First-principles data

r2SCAN predicts that YCo$_2$In [Pmma, #51] has an average volume per atom of 18 Å3/atom.
HSE06 predicts that NiRhF6 [R-3] (-1.2% biaxial strain in the (0001) plane) has a magnetic moment per atom of 0.4 μB per atom.
r2SCAN+U predicts that NiFe$_3$Sb$_2$(PO$_4$)$_6$ [R3, #146] has an abs(m$_{spin}$) on Ni (SOC) of 1.72 Bohr magnetons and an abs(m$_{spin}$) on Fe (SOC) of 3.99 Bohr magnetons.
r2SCAN predicts that Sc$_2$AgAl$_3$ [P-6m2, #187] has a volume-normalized absorption cross section of a small nanosphere in water (400–700 nm) of 19 μm²/μm³ and a volume-normalized absorption cross section of a small nanosphere in water (700–1350 nm) of 6.1 μm²/μm³.
r2SCAN+rVV10 predicts that Rb$_5$AmO$_4$ [Pmmn, #59] has a m$_e$* along b of 0.57 mₑ, a m$_e$*[100] of 0.61 mₑ and an effective mass of electrons along the crystallographic c axis of 0.67 mₑ.
r2SCAN gives LaPu$_2$N$_4$ [Cmc2$_1$, #36] a formation energy relative to the convex hull of 0.0 meV/atom, a cohesive energy of 5.65 eV/atom, a ρ$_{calc}$ of 10.53 g/cc and a formation energy with SOC of -1.489 eV/atom.
r2SCAN gives V$_4$W$_3$Al [Im-3m, #229] (remark: with spin-orbit coupling) a decomposition energy (negative if stable) of 31 meV/atom.
r2SCAN gives Ba$_2$YCu$_2$CoO$_7$ [Ima2, #46] a ρ$_{calc}$ of 6.08 g/cc, a decomposition energy (negative if stable) of 12 meV/atom, a cohesive energy of 5.29 eV/atom and a DOS at the Fermi level of 0.20 per eV per atom.
r2SCAN+SOC predicts that ordered Ba$_{0.25}$Ca$_{0.75}$S [P4/mmm, #123] (at 2 GPa) has an average volume per atom of 25 Å3/atom.
r2SCAN predicts that Sr$_3$Pd$_2$Cu$_3$ [Cmcm, #63] has a reflectivity (450 nm) of 43 %, a reflectivity (550 nm) of 45 %, a reflectivity (633 nm) of 49 % and a reflectivity (650 nm) of 49 %.
r2SCAN predicts that Zn$_2$Ga$_3$Sn [Cmcm, #63] has an electronic density of states N(E$_F$) with SO coupling of 0.34 per eV per atom.
r2SCAN gives ordered Rb0.5K0.5Ti2P3O12 [R-3, no. 148] an electron density-of-states effective mass of 12 mₑ, a N$_C$ (300 K) of 1.1e+21 cm^-3, a splitting between the lowest and second-lowest conduction bands of 0.00 eV, an effective hole mass of 4.8 mₑ, a valence band DOS mass of 4.4 mₑ and an effective density of states in the valence band at 300 K of 2.3e+20 cm^-3.
GW (G0W0 from r2SCAN) gives Ba2(CN2)F2 [P-3m1] a theoretical band-gap energy of 5.9 eV.
r2SCAN+rVV10 predicts that P42/mnm MoO2(001) on Ia-3 Sc2O3(100) has a shortest film–substrate distance of 1.95 Å and an interface dipole of 0.327 eV.
r2SCAN, of the electrons alone, at long wavelengths predicts that K$_2$Cd$_6$Te$_7$ [P4$_2$nm, #102] has a n$_{max}$ − n$_{min}$ of 0.132 and a refr. index of 2.529.
HSE06 predicts that V$_4$FeW$_3$ [Im-3m, #229] has a theoretical band-gap energy of 0.0 eV.
r2SCAN predicts that Zr [P-6m2] (no spin) has an average volume per atom of 24 Å3/atom. When Zr (Im-3m) is measured, the volume is 23.72 Å³/atom (diffraction).
r2SCAN+rVV10 predicts that Cs2CaZnAs2 [Ibam] has a formation energy relative to the convex hull of 31 meV/atom, a cohesive energy of 2.73 eV/atom and a ρ$_{calc}$ of 4.56 g/cc.
PBEsol predicts that Rb2NaInI4 [P2/m] (-1.5% biaxial strain in the (100) plane) has an average volume per atom of 42 Å3/atom.
r2SCAN+U predicts that double perovskite CaMnTi$_2$O$_6$ [P4$_2$mc, #105] has a basal-plane hole effective mass of 2.7 mₑ.
r2SCAN gives Hf$_2$V$_3$Mn [R-3m, #166] an average Bader volume of Hf of 16.2 Å³, an average Bader volume of V of 15.5 Å³ and an average Bader volume of Mn of 18.4 Å³.
r2SCAN+rVV10 gives Fm-3m NbN (100) on top of C2/m Lu$_2$Si$_2$O$_7$ (110) a shortest film–substrate distance of 2.15 Å and an interface dipole of -0.374 eV.
r2SCAN+U gives CaLaAgFeO$_6$ [P1, #1] a Pugh's ratio B/G of 2.66, a longitudinal wave speed c$_L$ of 5.64 km s⁻¹, a sound velocity v$_T$ (shear mode) of 2.82 km s⁻¹, an average sound velocity of 3.17 km s⁻¹, a θ$_D$ of 407 K and a minimum phonon thermal conductivity of 1.2 W/(m·K).
rVV10 predicts that mercury monoxide (HgO) [P3$_2$21, #154] (+3% biaxial strain in the (11-20) plane) has a lowest optical phonon frequency at Γ (imaginary shown as negative) of 33.35 cm-1.
diffusion Monte Carlo on cohesion (with LDA's fixed nodes, against r2SCAN) predicts that rock-salt MgSe [Fm-3m] has a change in cohesive energy on going from DFT to diffusion QMC of -0.05 eV/atom.
r2SCAN+rVV10 predicts that P-4m2 Ga$_2$AsP (112) [zincblende (110)] on top of Cmcm CaSO$_4$ (001) has a W$_{sep}$ of 0.20 J/m^2, a shortest film–substrate distance of 2.85 Å and an interface dipole of 0.09 eV.
r2SCAN+rVV10 gives C$_6$H$_{14}$N$_4$ [C2/c, #15] a Pugh's ratio B/G of 2.87, a longitudinal wave speed c$_L$ of 3.79 km s⁻¹, a sound velocity v$_T$ (shear mode) of 1.85 km s⁻¹, an average sound velocity of 2.08 km s⁻¹, a θ$_D$ of 308 K and a minimum phonon thermal conductivity of 1.0 W/(m·K).
isotropic Eliashberg theory in r2SCAN predicts that Ti$_2$CN [R-3m, #166] has an isotropic Eliashberg T$_c$ (r2SCAN, SOC-corrected where applicable) of 2.0 K.
HSE06 predicts that Na$_5$Co$_2$O$_5$ [C2/c, #15] has a theoretical smallest direct gap of 3.03 eV.
r2SCAN predicts that Co2Zn3Si [Fd-3m] has an elastic modulus c$_{11}$ of 268 GPa, an elastic modulus c$_{12}$ of 97.7 GPa and an elastic modulus c$_{44}$ of 85.5 GPa.
PBEsol gives In$_4$PN$_2$Sb [P-4m2, #115] a lowest optical phonon frequency at Γ (imaginary shown as negative) of 31.27 cm-1.
r2SCAN gives La$_2$CoIr$_4$P$_3$ [P-4m2, #115] a resistivity–mean free path product along the worst axis of 64.6 ×10⁻¹⁶ Ω m² and a transport spin polarization of 35 %.